r²SCAN predicts that Ti9SnO20 (C2/m, No. 12) has an elastic constant (C44) of 62.7 GPa, an elastic constant (C55) of 127 GPa, an elastic constant (C66) of 107 GPa, an elastic constant (C15) of 44.1 GPa, an elastic constant (C25) of 33.7 GPa and an elastic constant (C35) of 28.6 GPa.
r²SCAN gives Ti4MnRu3 (P4/mmm, No. 123) a volume of 14 Å³ per atom.
PBEsol gives Na(Cr) (12-fold site) in delta-chromium (on 1 of 32 sublattice sites) a density of states within about 0.4 eV of the Fermi level of 0.922 states/eV per atom.
r2SCAN+DMFT at 600 K with a fixed double counting gives Co2PdBi2 (I4/mmm, No. 139) (double counting: fixed, bands: r2scan, kelvin: 600) a magnetic ions' share of the states at the poorer edge of the gap by DMFT, taken as 0 if there is no gap or a wide band sets it of 0.00 %.
r²SCAN predicts that IrPd3Pt12 (P4/mmm) has a reflectance (450 nm) of 73 %, a reflectance (550 nm) of 77 %, a reflectance (633 nm) of 79 % and a reflectance (650 nm) of 79 %.
r²SCAN gives the 119Sn Mössbauer spectrum of Ba2AgAu4Sn3 (P-4m2) a mean isomer shift against CaSnO3 or SnO2 of 1.97 mm/s.
r²SCAN gives infinite-layer CaFeO2 (P4/mmm, No. 123) (at the lattice parameters of CaCuO2) a lowest optical phonon at the zone centre (negative if imaginary) of 206.3 cm⁻¹.
r²SCAN predicts that NbNiIr (P63/mmc, No. 194) has a mean interband ε2 from 800 to 2500 nm of 43.
r2SCAN+U+rVV10 predicts that CsKV2Cl8 (R-3, No. 148) has a magnetisation of 0.13 T.
r2SCAN shifted to the HSE06 gap predicts that Y2Ag2NpS6 (C2/m) has a computed onset above band gap of 0.11 eV, an onset of direct absorption at 10 per μm of 3.35 eV, a direct absorption at 589 nm of 0.00 per μm and an efficiency of an ideal solar cell 0.5 μm thick by direct absorption of 13.8 %.
r²SCAN predicts that LaCoSiN (P4/nmm, No. 129) has a density of 5.59 g/cm³, an energy above competing phases of 561 meV/atom, a cohesive energy of 5.08 eV/atom and a states at Fermi level of 0.48 per eV per atom.
r²SCAN gives La2Zn2In3 (Cmcm, No. 63) a mean Bader charge (La) of 1.40 e, a mean Bader charge (Zn) of -0.28 e and a mean Bader charge (In) of -0.75 e.
r²SCAN predicts that YSc5Ru4 (P4/mmm, No. 123) has a mean Bader basin volume (Y) of 32.6 Å³, a mean Bader basin volume (Sc) of 11.4 Å³ and a mean Bader basin volume (Ru) of 24.6 Å³.
r2SCAN+rVV10 with HSE06 band edges predicts that the Li2O(111)/cubic CuI(111)A heterojunction has a valence offset (film less substrate) of -0.794 eV and a conduction offset (film less substrate) of 3.32 eV.
r²SCAN predicts that Co4PtGa5 (P4/mmm) has an electrons per atom (filled shells, Ga 4p) of 2.3 and a band centre from the Fermi level (filled shells, Ga 4p) of -4.81 eV.
PBEsol predicts that Zn(Cu) in TiAgCu4 (F-43m, No. 216) (on 1 of 16 sublattice sites) has a substitution energy of -0.3 eV.
r2SCAN with spin–orbit coupling gives Ag2CdSiTe3Se (Cm, No. 8) (remark: The undoped crystal's own electrons and holes change the coefficient by 10 μV/K or more up to 10¹⁸ per cm³ at 600 K and up to 10¹⁹ at 900 K, and the second set's often at heavier doping and lower temperature too. Those values hang on the gap, and on giving electrons and holes the same relaxation time. r2SCAN usually makes a gap too narrow. HSE06 gives these bands a gap of 1.01 eV) a undoped conductivity over relaxation time (third, 300 K) of 7.3e-06 ×10¹⁸ per Ω m s, a undoped conductivity over relaxation time (third, 600 K) of 0.0083 ×10¹⁸ per Ω m s and a undoped conductivity over relaxation time (third, 900 K) of 0.11 ×10¹⁸ per Ω m s.
r2SCAN+rVV10 gives Cs2CeSc2Se6 (C2/m, No. 12) an elastic constant (C11) of 66.4 GPa, an elastic constant (C12) of 22.7 GPa, an elastic constant (C13) of 16.7 GPa, an elastic constant (C22) of 67.9 GPa, an elastic constant (C23) of 17.8 GPa and an elastic constant (C33) of 58.9 GPa.
HSE06 gives double perovskite lanthanum zinc titanate a computed band gap of 4.7 eV. As measured, it has a band gap of 3.9 eV (powder, diffuse reflectance).
HSE06 gives CaTe2O5 (Pbcn, No. 60) a computed least direct gap of 3.90 eV, a computed band gap with spin-orbit coupling of 3.86 eV and a computed least direct gap with spin-orbit coupling of 3.86 eV.
rVV10 predicts that a 2D form of LuSbI6 (C2, No. 5) (thickness of 3 layers) has a cleavage energy of 0.3 J/m².
r2SCAN+rVV10 predicts that Li17Mg5Pd7Ge7Te4 (R3m, No. 160) has a density of 4.97 g/cm³, an energy above competing phases of 33 meV/atom, a cohesive energy of 3.35 eV/atom and a states at Fermi level of 0.20 per eV per atom.
r²SCAN predicts that Zr2Ti3Rh (R-3m, No. 166) has a plasma frequency of 3.03 eV, a rms Fermi velocity of 2.43 ×10⁵ m/s, a resistivity times mean free path of 14.1 ×10⁻¹⁶ Ω m², a lowest plasma frequency of 2.86 eV, a highest plasma frequency of 3.34 eV and a resistivity times mean free path along best axis of 12.4 ×10⁻¹⁶ Ω m².
MACE-MPA-0 (machine-learned potential) gives TaMoZnPt (Pmmm) a lowest optical phonon at the zone centre (negative if imaginary) of 84.32 cm⁻¹.
r2SCAN+rVV10 predicts that γ-glycine (C2H5O2N) has an energy above hull of 89 meV/atom, a cohesive energy of 4.40 eV/atom and a density of 1.67 g/cm³.
r2SCAN+rVV10 with HSE06 band edges predicts that V(Dy) in RbDyS2 (R-3m, No. 166) (at the defect's most favorable μ limit) (remark: further charges may be stable) has a formation energy with Fermi level at valence band top (charge -3) of 7.60 eV.
r2SCAN+U+rVV10 gives Fr2MnBr6 (Fm-3m, No. 225) an electron density of states mass of 5.1 m_e, an effective density of conduction states at 300 K of 2.9e+20 per cm³, a distance to the next conduction band of its spin of 0.18 eV, a hole mass of 1.8 m_e, a hole density of states mass of 7.2 m_e and an effective density of valence states at 300 K of 4.8e+20 per cm³.
r²SCAN gives the (110) surface of SrLaGa3 (Cmcm) (ending in La over Sr) an outer atoms move out from slab middle (La) of -0.34 Å.
r2SCAN+rVV10 shifted to the HSE06 gap predicts that Pb2OsF8 (P-1, No. 2) has a refractive index at 589 nm (at 54° from b) of 1.82, a refractive index at 589 nm (at 14° from a) of 1.84 and a refractive index at 589 nm (at 34° from c) of 1.86.
PBEsol gives Ti3Al7 (C2/m, No. 12) a volume of 16 Å³ per atom.
HSE06 predicts that the (110) Cu3SbTe4 surface (Pmn21, No. 31) (film thickness 11.1 Å) has a computed band gap of 0.0 eV.
r²SCAN predicts that ErLi2Au3 (P4/mmm) (remark: not the ground state; doubtful) has a density of states within about 0.2 eV of the Fermi level of 1.015 states/eV per atom.